Calculated properties

Calculations on La$_4$AsTe$_2$S [#10] with r²SCAN+rVV10 yield an interband imaginary permittivity ε″ at 0.5 eV of 49, an interband imaginary permittivity ε″ at 0.75 eV of 21, an interband imaginary permittivity ε″ at 1 eV of 17, an interband imaginary permittivity ε″ at 1.25 eV of 6.7, an interband imaginary permittivity ε″ at 1.5 eV of 3.4 and an interband imaginary permittivity ε″ at 2 eV of 2.0.

With HSE06, we obtain for Ag2Ga2AlO5(OH) [P21/m] a calculated energy gap of 2.89 eV.

With r²SCAN+rVV10, we obtain for C$_8$H$_4$N$_4$O$_2$Pb [#20] a CBM effective mass of 14.00 m_e.

Calculations on Mg$_3$NiAg$_2$In$_3$ [#189] with r²SCAN yield a real part of the dielectric function at 633 nm of -7.2 and an ε$_2$ at 633 nm of 33.

With r²SCAN, we obtain for AuScS$_2$ [#166] a n(Au 5d) per atom summed over filled states of 9.6, an Au 5d-band center vs. VBM (occupied states) of -2.76 eV, a n(Sc 3d) per atom summed over filled states of 1.6, a n(S 3p) per atom summed over filled states of 4.8 and a S 3p-band center vs. VBM (occupied states) of -2.97 eV.

With r²SCAN, we obtain for CuInGeO$_4$ [#82] a mean atomic volume of 14.6 Å³ per atom.

With r²SCAN+rVV10, we obtain for ordered Bi$_2$Te$_{2.5}$Se$_{0.5}$ [#12] an EFG V$_{zz}$ (Se) of -14.1 ×10²¹ V/m² and an EFG asymmetry (Se) of 0.12.

Calculations on Cu$_3$ZnAlSnO$_6$ [#5] with r²SCAN yield a density of 5.99 g cm⁻³, a ΔE vs. competing phases of 44 meV atom⁻¹ and an E$_{coh}$ of 4.67 eV per atom.

Calculations on Fe$_2$Pd$_5$Pt$_5$ [#12] with r²SCAN yield a mean Bader charge on iron atoms of 0.98 e, a mean Bader charge on palladium atoms of -0.03 e and a mean Bader charge on platinum atoms of -0.36 e.

Calculations on $\mathrm{Si_{Al}}$ in chalcopyrite Ga$_{0.5}$Al$_{0.5}$P (growth conditions giving the lowest defect formation energy) with r²SCAN with HSE06 band edges yield a formation energy with the Fermi level at midgap of 0.02 eV.

Calculations on GaAsS4 [I-4] with TM yield an E$_f$ of -0.34 eV per atom.

Calculations on eta-AuSn$_4$ [#68] with PET-OMAD-S (machine-learned potential) yield a mean atomic volume of 24.8 Å³ per atom. When AuSn4 (Aea2) is measured, the volume is 24.84 Å³/atom (diffraction).

With GGA-PBEsol, we obtain for ZrTiGe2O8 [I-4] (+1.2% biaxial strain in the (001) plane) (remark: doubtful) a CBM effective mass of 6.63 m_e.

Calculations on Pd$_2$Zn [#164] with r²SCAN yield a volume-normalised absorption cross-section of a small spherical particle in water over 400–700 nm of 19 μm²/μm³ and a volume-normalised absorption cross-section of a small spherical particle in water over 700–1350 nm of 4.4 μm²/μm³.

With HSE06, we obtain for the (010) surface of BiAsO4 [P21/c] (ending in half a plane of O over O, BiO, As, O, O, As, BiO, O, 2 O and O, from the bulk band edges) a surface electron affinity of 3.82 eV.

With r²SCAN+rVV10, we obtain for BaTaSbS$_6$ [#149] a mean Bader atomic volume of barium of 28.4 Å^3, a mean Bader atomic volume of tantalum of 11.9 Å^3, a mean Bader atomic volume of antimony of 15.0 Å^3 and a mean Bader atomic volume of sulfur of 31.2 Å^3.